Computed values

Q: What does r2SCAN give for Y2OsB6 (space group No. 55)?
A: The bulk modulus K is 215 GPa.

Task: estimate the r2SCAN result for Sc3FeSn3 (space group No. 12).
Answer: Vzz(Fe) 2.04 ×10²¹ V/m² and quadrupole asymmetry parameter for iron 0.27

Q: What does r2SCAN give for NaPr2OsO6 (space group No. 14)?
A: The ratio of bulk modulus to shear modulus is 2.10, the longitudinal wave speed cL is 5.21 km/s, the transverse speed of sound is 2.81 km/s, the average acoustic velocity is 3.14 km/s, the Debye temperature TD is 395 K and the glass limit of κ_lat is 1.1 W/(m·K).

Q: What does HSE06 + spin-orbit coupling give for hole carriers in La4N2S3 (space group No. 12)?
A: The absolute Seebeck coefficient S(T = 600 K) at doping level N = 1e+18 cm⁻³ is 680 μV/K, the absolute Seebeck coefficient S(T = 600 K) at doping level N = 1e+19 cm⁻³ is 482 μV/K, the absolute Seebeck coefficient S(T = 600 K) at doping level N = 1e+20 cm⁻³ is 289 μV/K and the absolute Seebeck coefficient S(T = 600 K) at doping level N = 1e+21 cm⁻³ is 133 μV/K.

Task: estimate the PBEsol+DMFT result for Pt2Rh2CuAl3 (space group Pmmm) (3 + 3 superlattice).
Answer: max. long-lived d moment (PM state) 0.057 Bohr magnetons, largest instantaneous d-shell magnetic moment 1.137 Bohr magnetons and mass enhancement factor 1.057

Q: What does r²SCAN+rVV10 give for PtGeS4 (space group No. 12)?
A: The theoretical slope of the minimum direct gap vs. ln(V/V0) is 1.99 eV and the bulk modulus under hydrostatic loading is 32.0 GPa.

Task: estimate the N12 result for FeNi2Te4 (space group C2/m) (at 5 GPa) (remark: doubtful: the average over energy may be far from the value at the Fermi level itself, and can even change the other way).
Answer: mean density of states in a window of roughly ±0.2 eV centred on EF 0.732 states/eV per atom

Q: What does PBEsol give for BaZn2As2 (space group P-3m1) (+1% biaxial strain in the (0001) plane)?
A: The atomic volume is 23.8 A^3/atom.
In the lab, unstrained BaZn2As2 (Pnma) shows a volume of 23.19 Å³/atom (diffraction).

Q: What does r²SCAN with HSE06 band edges give for O at the F position in lithium antimony hexafluoride (space group No. 148)?
A: The number of unpaired spins in charge state +1 is 2, the number of unpaired spins in charge state 0 is 1 and the number of unpaired spins in charge state -1 is 0.00.

Q: What does r²SCAN with HSE06 band edges give for α-FeSi2 on Si(111), with segregated Cl (remark: this method failed its lab check)?
A: The Schottky barrier Φn is 0.59 eV and the Schottky barrier Φp is 0.53 eV.

Q: What does r²SCAN+rVV10 give for ScAlZrSe5 (space group P-1)?
A: The theoretical minimum direct band gap is 1.53 eV.

Task: estimate the r2SCAN result for Ba2Pt6ZnGe (space group C2/m).
Answer: single-crystal elastic constant C44 36.2 GPa, single-crystal elastic constant C55 30.2 GPa, single-crystal elastic constant C66 48.9 GPa, single-crystal elastic constant C15 -5.2 GPa, single-crystal elastic constant C25 -14.1 GPa and single-crystal elastic constant C35 -3.1 GPa

Q: What does r2SCAN give for CeRh2As2 (space group No. 129)?
A: The bare conduction-electron plasma energy Ep is 2.97 eV, the smallest principal value of unscreened ħω_p is 2.31 eV, the energy of the lowest plasmon mode is 17.37 eV, the plasmonic figure of merit −ε′/ε″ at 633 nm is 0.01, the solar absorptance of an opaque sample is 47 % and the fraction of daylight transmitted by a 10-nm-thick film is 31 %.

Task: estimate the r2SCAN result for Nb5C2 (space group C2/c).
Answer: single-crystal elastic constant C11 338 GPa, single-crystal elastic constant C12 143 GPa, single-crystal elastic constant C13 189 GPa, single-crystal elastic constant C22 373 GPa, single-crystal elastic constant C23 153 GPa and single-crystal elastic constant C33 312 GPa

Task: estimate the r²SCAN+rVV10 shifted to the HSE06 gap result for Ba2N2S (space group No. 15).
Answer: index of refraction at 589 nm along a principal axis tilted 6° from b 3.91, refractive index at 589 nm for light polarized nearly perpendicular to the ab plane 2.68 and refractive index at 589 nm in a direction 5° from the a axis 2.69

Q: What does r²SCAN+rVV10 give for BeSnSb2 (space group I-42d)?
A: The single-crystal elastic constant C11 is 87.5 GPa, the single-crystal elastic constant C12 is 39.1 GPa, the single-crystal elastic constant C13 is 36.1 GPa, the single-crystal elastic constant C33 is 86.7 GPa, the single-crystal elastic constant C44 is 42.2 GPa and the single-crystal elastic constant C66 is 45.0 GPa.

Q: What does r²SCAN+U give for Sr2HfVO6 (space group No. 12)?
A: The modulus of elasticity in shear is 93.3 GPa, the Young's modulus is 237 GPa, the Poisson's ratio σ is 0.27, the density ρ is 6.61 g/cm3, the bulk modulus under hydrostatic loading is 173 GPa and the universal anisotropy index A^U is 0.24.

Q: What does r2SCAN give for ZrNi9In2 (space group No. 166)?
A: The number of 4d electrons per zirconium atom in filled states is 3.1, the normalized first moment of the occupied Zr 4d projected density of states about EF is -2.82 eV, the number of 3d electrons per nickel atom in filled states is 8.8, the normalized first moment of the occupied Ni 3d projected density of states about EF is -2.04 eV, the number of 5s electrons per indium atom in filled states is 1.2 and the normalized first moment of the occupied In 5s projected density of states about EF is -6.66 eV.

Q: What does r²SCAN with HSE06 band edges give for Co on Ga's site in NdGa3(BO3)4 (space group R32) (remark: 4f levels left out)?
A: The (0/+1) level relative to the valence band maximum is 1.20 eV, the (0/+1) level's depth below the conduction band minimum is 5.45 eV, the (-1/0) level relative to the valence band maximum is 3.06 eV, the (-1/0) level's depth below the conduction band minimum is 3.58 eV, the (-2/-1) level relative to the valence band maximum is 5.85 eV and the (-2/-1) level's depth below the conduction band minimum is 0.79 eV.

Q: What does r2SCAN give for Fe3Co7 (space group No. 12)?
A: The Drude plasma frequency is 7.13 eV, the root mean square (RMS) electron velocity on the Fermi surface is 5.58 ×10⁵ m/s, the interconnect figure of merit ρλ is 7.23 ×10⁻¹⁶ Ω m², the smallest intraband plasma frequency is 7.03 eV, the ħω_p (max) is 7.30 eV and the electrical resistivity times electron mean free path (ρ·λ) for transport along the best axis is 6.47 ×10⁻¹⁶ Ω m².

Task: estimate the PBEsol result for rhombohedral perovskite lanthanum orthochromite.
Answer: max. atomic spin moment ms 2.149 Bohr magnetons
When LaCrO3 (Pnma) is measured, the ordered moment is 2.49 μB (powder, for Cr, neutron diffraction).

Q: What does r2SCAN give for BiAlTeO6 (space group No. 149)?
A: The size of the O NMR quadrupolar coupling CQ is 6.25 MHz and the highest ν_NQR(O) is 1.74 MHz.

Task: estimate the r²SCAN+rVV10 result for YP (100) (Fm-3m)/CaCN2 (01-12) (R-3m).
Answer: smallest cross-interface atomic separation 2.41 angstrom and interface dipole 1.09 eV

Task: estimate the r²SCAN+rVV10 with HSE06 band edges result for P63/mmc Ti2AlN(0001) on R3m InSe(0001) (remark: this method failed a lab check: a barrier's change between two metals on one substrate).
Answer: Schottky barrier Φn 0.54 eV and Schottky barrier Φp 0.58 eV